Compound, Space group, System, experimental value, Functional, Volume [Å³ per atom]
intermetallic IrRu₅, "P-6m2, hexagonal", -, -, LDA, 13.3
antifluorite Na2Se, Fm-3m, at 1 GPa, Na2Se (Fm-3m) at ambient pressure: volume 26.31 Å³/atom (diffraction), PBEsol, 24.8
CaBa₂B₆O₁₂, "R-3, rhombohedral", -, volume 12.48 Å³/atom (diffraction), r2SCAN+rVV10, 12.2
titanium nitride (TiN), -, -, volume 9.51 Å³/atom (diffraction), PBE, 9.6
cesium potassium copper silicide (CsK₂CuSi₄), "Ama2, orthorhombic", -, -, r2SCAN, 30.5
elpasolite AlLiK₂F₆, -, -, volume 12.06 Å³/atom (diffraction), r2SCAN0, 11.7
cadmium mercury telluride (CdHgTe₂), "P-4m2, tetragonal", -, -, optB88-vdW, 37.2
MoO₃H, "P1, triclinic", -, -, r2SCAN+rVV10, 10.4
potassium copper antimonide (K₂CuSb), "Cmcm, orthorhombic", under biaxial strain of -1% in the (001) plane, -, r2SCAN, 32.1
intermetallic Nb₇Bi, "Im-3m, cubic", -, -, r2SCAN, 18.7
palladium (Pd), -, uniaxial [001] strain of +2.4%, unstrained Pd (Fm-3m): volume 14.71 Å³/atom (diffraction), r2SCAN, 14.9
strontium bismuth antimonide (Sr₂Bi₃Sb₃), "P4mm, tetragonal", -, -, r2SCAN+rVV10, 30.2